Calculated properties

With DFT-r2SCAN, we obtain for CaCoGa (P4/nmm) an AFM ordering temperature (T$_{N}$) of 272 K, a T$_{MFA}$ of 519 K, a Weiss constant θ of -742 K and a spin-wave bandwidth of 256 meV.

Measurements on Cu3Nb2O8 (P-1) find a Néel temperature of 26 K. With r2SCAN+U, we obtain for Cu$_{3}$Nb$_{2}$O$_{8}$ (P$\bar{1}$) an AFM ordering temperature (T$_{N}$) of 9.1 K, a T$_{MFA}$ of 21 K and a Weiss constant θ of 13 K.

In the lab, GdFe3(BO3)4 (P3121) shows a Néel temperature of 37 K (for Fe, of the Fe moments, by specific heat and spectroscopy, on a single crystal). Calculations on huntite-type GdFe$_{3}$(BO$_{3}$)$_{4}$ with r2SCAN+U yield an AFM ordering temperature (T$_{N}$) of 38 K, a T$_{MFA}$ of 68 K, a Weiss constant θ of -62 K, a spin-wave bandwidth of 8.8 meV, a maximum magnon propagation speed of 0.88 km s⁻¹ and a velocity of the slowest spin waves of 0.58 km s⁻¹.

With DFT-r2SCAN, we obtain for NaSr$_{2}$IrO$_{6}$ (P2$_{1}$/c) an AFM ordering temperature (T$_{N}$) of 72 K, a T$_{MFA}$ of 101 K, a Weiss constant θ of 73 K, a spin-wave bandwidth of 40 meV, a maximum magnon propagation speed of 6.5 km s⁻¹ and a velocity of the slowest spin waves of 2.5 km s⁻¹.